Computed values

formula & space group & case & functional & remark & result & measured \\
\hline
Al2Cu3Mg2 & R-3m, no. 166 & - & r2SCAN meta-GGA & - & Re(ε) at 633 nm 2.4; imaginary part of the dielectric constant at a wavelength of 633 nm 9.5 & - \\
MoPd & Pmma & - & r2SCAN meta-GGA & - & reflectance (λ = 450 nm) 59 %; reflectance (λ = 550 nm) 61 %; reflectance (λ = 633 nm) 61 %; reflectance (λ = 650 nm) 62 % & - \\
Co2Ir3Ni & Cmmm, no. 65 & - & r²SCAN+SOC & - & Ni orbital moment for magnetization along the b axis -0.011 μB & - \\
ClO4RuTl & C2/m, no. 12 & - & r²SCAN+rVV10 shifted to the HSE06 gap & - & calculated excess of the optical onset over the energy gap 0.14 eV; direct absorption edge (α = 10 μm⁻¹) 1.91 eV; ideal PCE at 0.5 μm absorber thickness (direct transitions only) 28.4 % & - \\
Al4PtRh3 & Pmmm, no. 47 & - & HSE06 hybrid DFT & - & electronic density of states near the Fermi level (within about 0.2 eV) 0.214 states/eV per atom; Hill-averaged shear modulus GH 106.5 GPa; polycrystalline Young's modulus (Hill) 273.9 GPa; Poisson's ratio (Voigt–Reuss–Hill average) 0.286; isotropic aggregate VP 6.128 km s⁻¹; polycrystalline shear wave velocity 3.356 km s⁻¹ & - \\
AsBrSe & P6_3mc, no. 186 & - & PBEsol+D3(BJ) & - & ΔEf -0.42 eV/atom & - \\
Pnma MoO3(100) on P-3m1 Mg3Sb2(0001) & - & - & r²SCAN+rVV10 & - & W_sep 1.16 J/m²; shortest interatomic distance across the interface 1.95 angstrom & - \\
CdO6TiU & P-31c, no. 163 & - & r2SCAN meta-GGA & - & Vzz(Cd) 1.24 ×10²¹ V/m²; quadrupole asymmetry parameter for cadmium 0.00; Vzz(U) 49.8 ×10²¹ V/m²; quadrupole asymmetry parameter for uranium 0.00; Vzz(Ti) 1.81 ×10²¹ V/m²; quadrupole asymmetry parameter for titanium 0.00 & - \\
AsBa2LuO6 & Fm-3m, no. 225 & - & HSE06 hybrid DFT & - & calculated Eg 4.95 eV & - \\
AlN & Fm-3m & -0.8% uniaxial strain along [111] & GGA-PBEsol & - & calculated lowest direct band-gap energy E_dir 5.603 eV & AlN (F-43m): smallest direct gap 5.93 eV (film, spectroscopic ellipsometry) \\
Bi3InS6 & P2_1/m, no. 11 & - & r²SCAN+rVV10 & - & bulk/shear modulus ratio 1.75; P-wave velocity VP 3.15 km s⁻¹; transverse speed of sound 1.79 km s⁻¹; mean sound speed 1.99 km s⁻¹; TD 204 K; glass limit of κ_lat 0.44 W/m·K & - \\
amorphous Hf58Al42 oxynitride with 7% N & - & - & r²SCAN+rVV10 & a learned potential made the glass & average Born effective charge of Al 2.93 e; average Born effective charge of Hf 4.77 e; average Born effective charge of N -2.80 e; average Born effective charge of O -2.28 e & - \\